CaGa$_{4}$O$_{7}$ in C2/c; r²SCAN; constant-volume heat capacity (Cv, 50 K) 37 J/(mol K); constant-volume heat capacity (Cv, 100 K) 97 J/(mol K); constant-volume heat capacity (Cv, 200 K) 178 J/(mol K); constant-volume heat capacity (Cv, 298 K) 223 J/(mol K); constant-volume heat capacity (Cv, 600 K) 275 J/(mol K); constant-volume heat capacity (Cv, 1000 K) 289 J/(mol K)
Ni5Cu4 in I4/mmm; PBEsol+DMFT; Sommerfeld coefficient γ 45.828 mJ/(mol K²)
V$_{3}$GeN$_{2}$ in P6$_{3}$/mmc; PBEsol+DMFT; Sommerfeld coefficient γ 20.868 mJ/(mol K²)
V$_{2}$Cr$_{4}$Ge$_{3}$C$_{3}$ in C2/c; r²SCAN; energy above the convex hull 29 meV atom⁻¹; crystal binding energy relative to isolated atoms 5.01 eV/atom; density of states at the Fermi level 0.74 per eV per atom; bare Sommerfeld coefficient 20.9 mJ/(mol K²); mass density 6.79 g cm⁻³
NiAuSn$_{2}$Bi$_{4}$ in C2/m; PET-MAD, harmonic, at constant volume, on a structure that the potential relaxed and DFT didn't; harmonic phonon heat capacity at 298 K calculated with a machine-learned potential 195.2 J/(mol K)
Pt$_{2}$AuZn$_{7}$ in P3m1; r²SCAN; energy above the convex hull 89 meV atom⁻¹; crystal binding energy relative to isolated atoms 2.82 eV/atom; density of states at the Fermi level 0.28 per eV per atom; bare Sommerfeld coefficient 6.6 mJ/(mol K²); mass density 10.66 g cm⁻³; SOC-corrected formation energy -0.300 eV/atom
MoCu$_{3}$ in Pmmn, on the lattice of MoNi3; PBEsol+DMFT; Sommerfeld coefficient γ 8.888 mJ/(mol K²)
TlNi$_{2}$S$_{2}$ in I4/mmm, double counting: fixed, bands: r2scan, kelvin: 600; r2SCAN+DMFT at 600 K with a fixed double counting; minimum of the magnetic-ion character at the VBM and at the CBM (DMFT, 0 if gapless or if the gap is set by a wide band) 0.00 %; electronic heat capacity coefficient by DMFT 12.75 mJ/(mol K²) [expt.: TlNi2S2 (I4/mmm): Sommerfeld coefficient = 30.55 mJ/(mol K²) (below 6 K, from the heat capacity, on a single crystal)]